First-principles data

Within DFT (PBEsol), silver germanide (Ag3Ge) [#221] is found to have a volume of 16.8 Å³/atom.
K2NiF4-type dicalcium germanate [#139] was studied in r2SCAN meta-GGA, where its volume equals 11.6 Å³/atom. In the lab, Ca2GeO4 (Pnma) shows a volume of 14.46 Å³/atom (295 K, diffraction).
hafnium zirconium cobalt hydride (HfZrCo2H6) [#38] was studied in r2SCAN meta-GGA, where its volume equals 7.8 Å³/atom.
SSb2Te2 [#6] was studied in MACE-MPA-0+D3(BJ) (machine-learned potential), where its volume equals 29.1 Å³/atom.
C15H12ClN5O [#4] was studied in r2SCAN+rVV10, where its volume equals 10.0 Å³/atom.
Within r2SCAN meta-GGA, palladium copper boride (Pd6Cu2B) [#225] (under biaxial strain of +1% in the (001) plane) is found to have a volume of 13.9 Å³/atom.
Within optB88-vdW, Pb3Sn2SeTe4 [R-3m] is found to have a volume of 33.1 Å³/atom.
Within PET-MAD-S 1.6 (machine-learned potential), B4GaP5 [#160] is found to have a volume of 13.1 Å³/atom.
Within DFT (PBEsol), Nb2Mo intermetallic [#123] is found to have a volume of 16.7 Å³/atom.
PSi3Te4Y8 [#166] was studied in r2SCAN+rVV10, where its volume equals 26.9 Å³/atom.
Zr3Pt intermetallic [#63] was studied in r2SCAN meta-GGA, where its volume equals 21.3 Å³/atom.
EuYbCd2Sn2 [P3m1] was studied in r2SCAN meta-GGA, where its volume equals 26.7 Å³/atom.
Hf3O8Si [#215] was studied in r2SCAN+rVV10, where its volume equals 10.3 Å³/atom.
IPTe [#156] was studied in rVV10, where its volume equals 30.6 Å³/atom.
SrPd2Zn intermetallic [#166] was studied in r2SCAN meta-GGA, where its volume equals 21.7 Å³/atom.
Within r2SCAN meta-GGA, sodium yttrium scandium sulfide (Na4Y3ScS8) [#166] is found to have a volume of 22.0 Å³/atom.
Within DFT (PBEsol), S2SiSnY4 [#119] is found to have a volume of 23.5 Å³/atom.
Within r2SCAN meta-GGA, Ta2MoC2 [I4/mmm] is found to have a volume of 12.4 Å³/atom.
Within PET-OMAD-S+D3(BJ) (machine-learned potential), Sb4Se3 [#166] (under biaxial strain of -1.5% in the (0001) plane) is found to have a volume of 25.6 Å³/atom.
W8Fe intermetallic [#139] was studied in r2SCAN meta-GGA, where its volume equals 15.5 Å³/atom.
BaPt4Ga [F-43m] was studied in MS-PBEl, where its volume equals 18.9 Å³/atom.
La2AlSi [Amm2] was studied in HSE06 hybrid DFT, where its volume equals 27.5 Å³/atom.
Ba3CuIn intermetallic [#12] was studied in r2SCAN meta-GGA, where its volume equals 43.1 Å³/atom.
Lu2SnAt2 [R-3m] was studied in r2SCAN+rVV10, where its volume equals 34.8 Å³/atom.